Q: What does r2SCAN give for wurtz-stannite CZSiS?
A: The switching energy barrier ΔE (upper limit) is 264 meV atom⁻¹, the upper bound to the double-well depth of the polar distortion is 264 meV atom⁻¹, the upper bound on the theoretical polarization switching field is 57.8 MV/cm and the excess energy of the non-polar reference phase over the polar crystal is 264 meV atom⁻¹.

Q: What does PBEsol give for rhombohedral barium metatitanate (R3m) (uniaxial [11̄00] strain of -1.6%)?
A: The lowest ω_opt(Γ) (< 0 if imaginary) is 124.0 1/cm, the directionally averaged lattice thermal conductivity κL at 300 K is 6.285 W/m·K, the in-plane (⊥ c) lattice thermal conductivity at 300 K is 6.608 W/m·K, the c-axis component of the lattice thermal conductivity tensor at 300 K is 5.640 W/m·K and the isotopically pure lattice thermal conductivity κ_pure at 300 K, averaged over x, y and z is 6.311 W/m·K.
In experiments on unstrained BaTiO3 (P4mm), the thermal conductivity is 6 W/(m K) (300 K), the thermal conductivity is 5.5 W/(m K) (in the basal plane, 300 K, steady state) and the thermal conductivity is 4 W/(m K) (along c, 300 K, steady state).

Q: What does r2SCAN give for Hf1 La2 O6 Sr1 (R3) (T/K = 600)?
A: The lattice thermal conductivity along the a axis within a single 100 nm grain is 2.1 W/m·K, the lattice thermal conductivity κL of an individual 100 nm crystallite along the b axis is 2.1 W/m·K and the κL along c in a single 100 nm grain is 1.5 W/m·K.

Q: What does r2SCAN give for La4Pd3Zn (Pmm2)?
A: The average partial charge on lanthanum by Bader partitioning is 1.32 e, the average partial charge on palladium by Bader partitioning is -1.44 e and the average partial charge on zinc by Bader partitioning is -0.97 e.